Computed values

CaCdF4 (space group R-3m, No. 166)
functional: r2SCAN
density: 4.78 g/cm3
E_hull (compound itself excluded from the hull): 1 meV/atom
cohesive energy E_c: 4.48 eV/atom

SrZnOS (space group P6_3mc, No. 186)
functional: r²SCAN+rVV10
density: 4.36 g/cm3
E_hull (compound itself excluded from the hull): 47 meV/atom
cohesive energy E_c: 4.42 eV/atom

NaBe2(BO3)F2 (space group R32, No. 155)
functional: r²SCAN, of the electrons alone, at long wavelengths
refr. index: 1.479
birefringence δ: 0.082

ordered Sn0.5Ge0.25Si0.25 (space group P3m1, No. 156)
functional: PBE
unit-cell parameter a: 4.289 angstrom
c: 7.233 angstrom
density: 4.872 g/cm3
mean nearest-neighbour distance: 2.613 angstrom
d_min (non-H atoms only): 2.570 angstrom

Ni3Al3Si4 (space group I4mm, No. 107)
functional: r2SCAN
density: 4.55 g/cm3
cohesive energy E_c: 4.61 eV/atom
density of states at the Fermi level: 0.24 per eV per atom

MnVO3 (space group R-3, No. 148)
functional: PBE
maximum local magnetic moment: 3.71 Bohr magnetons
saturation magnetization: 0.23 T
Fermi-level spin polarization magnitude: 100 %
energy gain of the FM state over the most stable alternative spin configuration: -39 meV per magnetic atom

KBa2Al2F11 (space group I4/mmm, No. 139)
functional: G0W0@r²SCAN
minimum direct G0W0 band gap (r2SCAN starting point): 12.07 eV
ΔE_g (direct minus fundamental, G0W0 from r²SCAN): 0.00 eV

NbAs (space group I4_1md, No. 109), under 5 GPa
functional: PBE
cell volume per atom: 17.2 Å3/atom
lab value: NbAs (I41md) at ambient pressure: volume = 17.39 Å³/atom (diffraction)

InAg2Sb (space group P-6m2, No. 187)
functional: PBEsol
formation energy from the elements: 0.01 eV/atom

LiSrN (space group P4_2/mmc, No. 131)
functional: DD-r²SCANH with spin-orbit coupling
smallest vertical gap relative to the band gap E_g, both from DD-r2SCANH: 0.61 eV

NaHF2 (space group R-3m)
functional: PBEsol
static dielectric constant ε_0: 4.5

CaSiH (space group Cmcm, No. 63)
functional: linear response in r²SCAN
EPC constant λ: 0.56

Sr2Sb2O2S3 (space group P-1, No. 2)
functional: r2SCAN
density: 4.47 g/cm3
E_hull (compound itself excluded from the hull): 8 meV/atom
cohesive energy E_c: 4.29 eV/atom

AgNa4Cl5 (space group Immm, No. 71)
functional: PBE0@PBE
calculated min. direct gap: 5.424 eV

antiperovskite MgCNi3, (001) plane strained biaxially by -2.4%
functional: PBEsol
cell volume per atom: 10.4 Å3/atom

Rb3RhO4 (space group I4/mmm, No. 139)
functional: r2SCAN
maximum local magnetic moment: 1.32 Bohr magnetons
saturation magnetization: 0.29 T

Pb2SnSe3 (space group I4/mmm, No. 139)
functional: LAK
calculated energy gap: 0.43 eV
lab value: Pb2SnSe3 (alloy, Fm-3m): band gap = 0.1 eV (film, doped, 2 K, infrared Landau-level magneto-spectroscopy)

YCd2 (space group I4/mmm, No. 139)
functional: r2SCAN
maximum local magnetic moment: 0.17 Bohr magnetons
saturation magnetization: 0.04 T
Fermi-level spin polarization magnitude: 31 %
energy gain of the FM state over the most stable alternative spin configuration: 1 meV per magnetic atom

CsLaAsCl (space group R3m, No. 160), Br on the Cl site, 1 in every 7 substituted
functional: HSE06@PBE
calculated maximum gap around the Fermi energy: 2.571 eV
calculated energy of the lowest unoccupied state relative to the highest occupied state: 2.571 eV

Fe3Te (space group P-3m1, No. 164)
functional: r2SCAN
density: 6.99 g/cm3
E_hull (compound itself excluded from the hull): 68 meV/atom
cohesive energy E_c: 4.07 eV/atom
density of states at the Fermi level: 0.62 per eV per atom

NaSrSb (space group Pnma, No. 62)
functional: r2SCAN
cell volume per atom: 32.0 Å3/atom

CsSbS2 (space group C2/c, No. 15)
functional: HSE06
calculated smallest direct gap: 2.62 eV

Cu2GeP2 (space group I-42d, No. 122), treated as non-magnetic
functional: r2SCAN
density: 5.30 g/cm3
cohesive energy E_c: 3.71 eV/atom
density of states at the Fermi level: 0.04 per eV per atom

half-Heusler TiIrSb (space group F-43m)
functional: LDA
lowest Γ-point phonon frequency excluding acoustic modes (imaginary reported as negative): 197.6 cm⁻¹

Na2Te (space group Fm-3m, No. 225)
functional: GW (G0W0@LDA)
calculated min. direct gap: 3.338 eV

CuIn4 (space group Ccce, No. 68), (110) facet, film 5.5 angstroms in thickness
functional: PBEsol
workfunction: 4.21 eV

LiMn2GaO6 (space group R3, No. 146)
functional: r²SCAN+U
density: 5.06 g/cm3

wurtzite ZnS, (0001) plane strained biaxially by -2%
functional: r2SCAN
electron effective mass m*: 0.20 m₀
lab value: unstrained ZnS (P63mc): electron mass = 0.28 m_e (experimental value quoted from Madelung's 1992 compilation)

Hg2SnSe4 (space group I-4, No. 82)
functional: DD-RSH-CAM with spin-orbit coupling
calculated energy gap: 1.06 eV

LuUSe4 (space group Imm2, No. 44)
functional: r2SCAN
density: 8.29 g/cm3
E_hull (compound itself excluded from the hull): 49 meV/atom
cohesive energy E_c: 4.94 eV/atom
density of states at the Fermi level: 0.36 per eV per atom

In2SiF6 (space group Fm-3m, No. 225)
functional: r²SCAN+rVV10
cell volume per atom: 16.1 Å3/atom

ZrVC2 (space group R3m, No. 160)
functional: MACE-MPA-0 (machine-learned potential)
cell volume per atom: 13.8 Å3/atom